Computed values

r2SCAN gives hexagonal Y3AgSiS7 (P63) (at 300 K) a median group speed of heat-carrying modes in the direction of best heat conduction of 2.1 km/s and a τ_median of heat carriers along the axis of largest κ of 6.7 ps.
PBEsol gives orthorhombic NdGaO3 (Pnma) (+2% biaxial strain in the (001) plane) an a-axis length of 5.619 angstrom, a b-axis lattice constant of 7.819 angstrom, a cell parameter along the c axis of 5.305 angstrom, a calculated density of 7.465 g/cm3, an avg. NN distance r_NN of 2.053 angstrom and a shortest Nd–X distance (X in the first shell) of 2.334 angstrom. Measurements on NdGaO3 (Pnma) find a = 5.498 Å (295 K, X-ray Bond method, on the paper's own axes). Measurements on unstrained NdGaO3 (perovskite, Pnma) find a density of 7.561 g/cm³ (from unit-cell volume).